Simulation summary

Ba3 O8 P2 (space group R-3m) / r2SCAN (remark: without LO-TO splitting) / maximum zone-center phonon frequency (no LO-TO splitting): 1044 1/cm [measured: highest zone-centre phonon 1043 cm⁻¹ (powder, Raman)]
MoAl2 (space group P6/mmm) / r2SCAN+SOC (remark: without LO-TO splitting) / maximum zone-center phonon frequency (no LO-TO splitting): 426 1/cm
potassium copper cobalt oxide (K2CuCoO4) (space group I-4) / r2SCAN / ρ: 3.79 g/cm3 / formation energy ΔE_cp relative to the most competing phases: 53 meV atom⁻¹ / energy of cohesion: 3.99 eV per atom
Ca2HfO4 (space group Pbam) / r2SCAN+rVV10 / ρ: 5.90 g/cm3 / formation energy ΔE_cp relative to the most competing phases: 4 meV atom⁻¹ / energy of cohesion: 6.80 eV per atom
barium cobalt oxide (BaCo2O4) (space group P21) / r2SCAN+U / magnetic moment per atom: 0.00 Bohr magnetons per atom
Al1 As1 Ga2 P2 (space group P3m1) / PBEsol / stiffness matrix element C13: 40.15 GPa / stiffness matrix element C33: 163.3 GPa / stiffness matrix element C44: 41.58 GPa / Hill-averaged Poisson ratio: 0.254 / H_V (empirical estimate): 7.155 GPa / longitudinal wave speed c_L in a polycrystal: 5.995 km s⁻¹
YMgAl (space group P-62m) / PBEsol / volume: 23.1 Å³/atom
copper zirconium telluride (CuZr3Te6) (space group P-31m), spin-paired calculation / r2SCAN / volume: 28.0 Å³/atom
half-Heusler VRuSb (space group F-43m) / PBE / ρ: 8.25 g/cm3 / formation energy ΔE_cp relative to the most competing phases: 39 meV atom⁻¹ / energy of cohesion: 5.15 eV per atom
antifluorite K2Te, (001)-plane biaxial strain: +2% / r2SCAN / volume: 46.8 Å³/atom [measured: unstrained K2Te (Fm-3m): volume 45.15 Å³/atom (diffraction)]
lithium titanium nitride (Li2Ti4N5) (space group P-3m1) / PBEsol / ω_ln: 31.2 meV / λ_L (clean limit): 61 nm / intrinsic coherence length ξ_0: 30 nm / superconducting gap variation over the Fermi surface: 30 % / λ⟨ω²⟩: 1200 meV²
NaHfS2 (space group R-3m) / r2SCAN / ρ: 5.69 g/cm3 / formation energy ΔE_cp relative to the most competing phases: 37 meV atom⁻¹ / DOS at the Fermi level: 0.32 per eV per atom
Ag3 Cl1 O4 Se1 (space group P-43m) / r2SCAN (remark: without LO-TO splitting) / maximum zone-center phonon frequency (no LO-TO splitting): 806 1/cm
Ge1 N1 Nb3 (space group Cmcm) / r2SCAN / ρ: 8.38 g/cm3 / formation energy ΔE_cp relative to the most competing phases: 21 meV atom⁻¹ / energy of cohesion: 6.43 eV per atom / DOS at the Fermi level: 0.40 per eV per atom
La2 O6 S1 (space group C2/c) / r2SCAN / Fröhlich α_e: 4.50 / E_b of the large electron polaron: 266.4 meV / Fröhlich α_h: 7.46 / ε_∞ (polaron model input): 3.58 / zero-frequency permittivity ε(0) used in polaron modelling: 14.6 / ⟨ħω_LO⟩: 55 meV
rubidium potassium copper silicide (RbKCu4Si2) (space group R-3m) / r2SCAN / calculated E_gap: 0.00 eV
barium magnesium germanide (BaMgGe2) (space group Pnma) / PBEsol / ρ: 5.06 g/cm3 / DOS at the Fermi level: 0.23 per eV per atom
potassium titanium chloride (KTiCl3) (space group Pnma) / r2SCAN+rVV10 / ΔE_f: -2.05 eV per atom
SiGe (space group Pmma), -1% biaxial strain in the (001) plane / LAK / E_strain: 2.348 meV atom⁻¹ / mean biaxial stress (tension positive): -1.715 GPa
D8₈ Mn5Si3 / r2SCAN / volume: 12.7 Å³/atom [measured: volume 12.44 Å³/atom (diffraction)]
CaMnO2 (space group Fd-3m) / r2SCAN+U / magnetic moment per atom: 0.00 Bohr magnetons per atom
actinium niobium oxide (AcNbO3) (space group Pm-3m) / r2SCAN / magnetic moment per atom: 0.00 Bohr magnetons per atom
yttrium scandium silicide (YScSi3) (space group Cmcm) / r2SCAN / ρ: 3.91 g/cm3 / formation energy ΔE_cp relative to the most competing phases: 29 meV atom⁻¹ / energy of cohesion: 5.13 eV per atom / DOS at the Fermi level: 0.34 per eV per atom
barium gallium germanide (BaGa2Ge2) (space group I4/mmm) / PBE / ρ: 5.96 g/cm3 / formation energy ΔE_cp relative to the most competing phases: 24 meV atom⁻¹ / energy of cohesion: 3.31 eV per atom / DOS at the Fermi level: 0.29 per eV per atom